anhydrite (CaSO4) (Cmcm): theory against experiment

Density
- calculated, DFT (PBEsol): 2.986 g/cm³
- calculated, r2SCAN0: 3 g/cm³
- calculated, r2SCAN+rVV10: 3.02 g/cm³
- calculated, HSEsol: 3.02 g/cm³
- calculated, HSE06 hybrid DFT: 2.92 g/cm³
- calculated, r2SCAN meta-GGA: 2.97 g/cm³
- measured: 3 g/cm³ (anhydrite)

Electronic dielectric constant
- calculated, DFT (PBEsol): 2.743
- calculated, r2SCAN shifted to the HSE06 gap: 2.63
- calculated, HSE06 hybrid DFT: 2.52
- calculated, r2SCAN meta-GGA: 2.59
- measured: 2.5 (anhydrite, polycrystal, optical frequencies)

Lattice thermal conductivity at 300 K
- calculated, PET-OMat-S (machine-learned potential): 4.537 W/(m K)
- calculated, r2SCAN meta-GGA: 5.806 W/(m K)
- calculated, Boltzmann equation in r2SCAN+rVV10: 5.97 W/(m K)
- calculated, DFT (PBEsol): 4.907 W/(m K)
- calculated, PET-MAD-S 1.6 (machine-learned potential): 4.765 W/(m K)
- measured: 4.76 W/(m K) (thermal conductivity, anhydrite, polycrystal, 298 K, average over crystal orientations)
- measured: 5.15 W/(m K) (thermal conductivity, anhydrite, 273 K)
- measured: 5.4 W/(m K) (thermal conductivity, anhydrite, 293 K)
- measured: 4.757 W/(m K) (thermal conductivity, CaSO4 II (anhydrite))

Thermal expansion at 300 K
- calculated, DFT (PBEsol): 12.8 10⁻⁶/K
- measured: 16 10⁻⁶/K (293 to 873 K)
- measured: 12.3 10⁻⁶/K (295 K, high-temperature X-ray powder diffraction)

Young's modulus
- calculated, r2SCAN+rVV10: 89 GPa
- calculated, DFT (PBEsol): 82.74 GPa
- calculated, r2SCAN meta-GGA: 87 GPa
- measured: 87 GPa (anhydrite)
- measured: 79 GPa (anhydrite)

Bulk modulus
- calculated, r2SCAN meta-GGA: 68.8 GPa
- calculated, r2SCAN+rVV10: 73 GPa
- calculated, DFT (PBEsol): 65.71 GPa
- calculated, AFQMC on the volume (with the RPA's size correction): 68 GPa
- measured: 56.1 GPa (anhydrite, isotropic polycrystal average)